First-principles data

- lanthanum lutetium telluride (LaLuTe$_2$) (#166): r2SCAN+rVV10 density 7.79 g/cm³, energy above competing phases 16 meV/atom, cohesive energy 5.00 eV/atom, states at Fermi level 0.53 per eV per atom
- zinc-blende AlAs (F-43m), C on As's site next to a vacancy of As: HSE06 hybrid DFT transition level above valence band (+2/0) 0.62 eV, transition level below conduction band (+2/0) 1.47 eV, transition level above valence band (0/-2) 1.70 eV, transition level below conduction band (0/-2) 0.39 eV
- Cs$_3$Sb$_2$Br$_3$Cl$_6$ (#164): r2SCAN+rVV10 electron density of states mass 2.6 m_e, effective density of conduction states at 300 K 1e+20 per cm³, distance to the next conduction band 0.00 eV, hole mass 0.85 m_e, hole density of states mass 0.94 m_e, effective density of valence states at 300 K 2.3e+19 per cm³
- V-Mo-Ir-Cu compound VMoIrCu (#47): DFT-LDA formation energy -0.12 eV per atom
- Tl$_2$OsBr$_2$Cl$_4$ (#12): r2SCAN+rVV10 mean Bader basin volume (Tl) 29.4 Å³, mean Bader basin volume (Os) 14.1 Å³, mean Bader basin volume (Br) 30.4 Å³, mean Bader basin volume (Cl) 26.7 Å³
- Sr$_3$Lu$_2$Ag$_2$O$_5$Se$_2$ (#139), keeping the Sr$_3$Sc$_2$Ag$_2$O$_5$Se$_2$ lattice: DFT (PBEsol) (remark: without LO-TO splitting) highest zone-center phonon 735 cm⁻¹
- chalcopyrite GaAlAs$_2$ (#122), Va$_{Al}$ center: r2SCAN with HSE06 band edges (remark: further charges may be stable) emission width at 300 K (hole capture at charge -3) 0.20 eV
- BAsO3 (P-1): r2SCAN+rVV10 elastic constant (C44) 12.7 GPa, elastic constant (C55) 13.9 GPa, elastic constant (C66) 14.5 GPa, elastic constant (C14) 0.6 GPa, elastic constant (C15) 1.6 GPa, elastic constant (C16) -6.2 GPa
- Ca-Y-Ag compound CaY$_2$Ag$_6$ (#191): r2SCAN meta-GGA volume 22.4 Å³ per atom
- rubidium silver bismuth fluoride (Rb$_2$AgBiF$_6$) (#14): HSE06 hybrid DFT theoretical least direct gap 4.97 eV, theoretical band gap with spin-orbit coupling 3.90 eV, theoretical least direct gap with spin-orbit coupling 4.19 eV
- beryllium nickel oxide (Be$_2$NiO$_3$) (#115): r2SCAN meta-GGA formation energy -2.32 eV per atom
- YScO$_2$S (#99): r2SCAN meta-GGA rms displacement along one axis at 298 K (Y) 0.074 Å, rms displacement along one axis at 298 K (Sc) 0.070 Å, rms displacement along one axis at 298 K (O) 0.080 Å, rms displacement along one axis at 298 K (S) 0.097 Å
- gallium aluminum oxide (GaAl$_7$O$_{12}$) (#148): r2SCAN meta-GGA mean Bader basin volume (Ga) 6.8 Å³, mean Bader basin volume (Al) 3.2 Å³, mean Bader basin volume (O) 12.0 Å³
- Zr-Ag compound Zr$_3$Ag (#44): r2SCAN meta-GGA colour CIELAB (L*) 81, colour CIELAB (a*) 2, colour CIELAB (b*) 2, colour CIELAB (C*) 3
- GeSi3O8 (P3221): r2SCAN meta-GGA field gradient Vzz (Ge) 1.42 ×10²¹ V/m², field gradient's asymmetry (Ge) 0.54, quadrupole coupling size (Ge) 6.75 MHz, highest NQR line (Ge) 1.10 MHz
- TlMgAsO$_4$·6H$_2$O (#31): r2SCAN shifted to the HSE06 gap+SOC refractive index at long wavelengths 1.63, electronic permittivity 2.65, refractive index at 589 nm 1.65, birefringence at long wavelengths 0.008, birefringence at 589 nm 0.009, Abbe number 43
- Ag$_2$SiTe$_3$ (#14): r2SCAN meta-GGA elastic Debye temperature 161.0 K
- Y3In3TiS8 (R-3m): HSE06+SOC undoped carriers of each sign (300 K) 2.2e+16 per cm³, undoped carriers of each sign (600 K) 1.3e+18 per cm³, undoped carriers of each sign (900 K) 7.1e+18 per cm³
- iron arsenide (FeAs$_2$) (#58), Se$_{As}$ center: r2SCAN with HSE06 band edges emission width at 300 K (electron capture at charge +1) 0.21 eV
- scandium aluminum nitride (ScAl$_3$N$_4$) (#8): r2SCAN meta-GGA electrons per atom (filled shells, Sc 3d) 1.4, band centre from the valence band top (filled shells, Sc 3d) -1.73 eV, electrons per atom (filled shells, Al 3p) 0.8, band centre from the valence band top (filled shells, Al 3p) -2.74 eV, electrons per atom (filled shells, N 2p) 4.5, band centre from the valence band top (filled shells, N 2p) -1.89 eV
- CdBe$_3$S$_3$Se (#38): r2SCAN meta-GGA density 3.662 g/cm³, mean distance to the nearest neighbour 2.213 Å, lattice constant a 3.626 Å, lattice constant b 7.463 Å, lattice constant c 10.54 Å, mean distance from the Be site to its 4 nearest neighbours 2.206 Å
- YBS$_3$ (#14), n-type carriers: r2SCAN+SOC highest power factor over relaxation time (300 K) 12 ×10¹⁰ W/(m K² s), highest power factor over relaxation time (600 K) 24 ×10¹⁰ W/(m K² s), highest power factor over relaxation time (900 K) 27 ×10¹⁰ W/(m K² s)
- Sr-La-Sn compound SrLaSn (#194): r2SCAN meta-GGA resistivity times mean free path along worst axis 31.4 ×10⁻¹⁶ Ω m²
- barium silicide (BaSi) (#63): r2SCAN meta-GGA resistivity times mean free path along worst axis 83.2 ×10⁻¹⁶ Ω m²
- orthorhombic CoTe$_2$ (#58): r2SCAN meta-GGA magnetic moment 0.33 μB per atom
- strontium lanthanum titanium nitride (SrLa$_2$TiN$_4$) (#63): r2SCAN meta-GGA elastic constant (C11) 187 GPa, elastic constant (C12) 49.1 GPa, elastic constant (C13) 72.7 GPa, elastic constant (C22) 158 GPa, elastic constant (C23) 66.2 GPa, elastic constant (C33) 202 GPa
- 3C-SiC, Al$_{i}$ center, under the most favorable growth conditions for the defect: r2SCAN with HSE06 band edges (remark: further charges may be stable) formation energy with Fermi level in mid gap 4.38 eV
- titanium vanadium fluoride (TiVF$_6$) (#148), at a temperature of 600 K: r2SCAN+U lattice thermal conductivity within one 100 nm grain (a) 2.7 W/(m K), lattice thermal conductivity within one 100 nm grain (b) 2.7 W/(m K), lattice thermal conductivity within one 100 nm grain (c) 3.5 W/(m K)
- francium aluminum sulfide (FrAlS$_2$) (#15): r2SCAN+rVV10 shifted to the HSE06 gap onset of direct absorption at 1 per μm 4.99 eV, theoretical onset above band gap 0.67 eV, onset of direct absorption at 10 per μm 5.32 eV, direct absorption at 589 nm 0.00 per μm, efficiency of an ideal solar cell 0.5 μm thick by direct absorption 0.0 %
- NaAlTe2 (I4/mcm): r2SCAN+rVV10 mean Bader basin volume (Na) 10.9 Å³, mean Bader basin volume (Al) 8.1 Å³, mean Bader basin volume (Te) 47.8 Å³
- TiPd2 (I4/mmm), (112) surface: DFT (PBEsol) work function 4.11 eV
- Sr2CuFeO3S (P4/nmm): HSE06 hybrid DFT largest spin moment on one atom 4.026 μB; vs experiment: ordered moment 3.42 μB (for Fe, 1.5 K, neutron powder diffraction)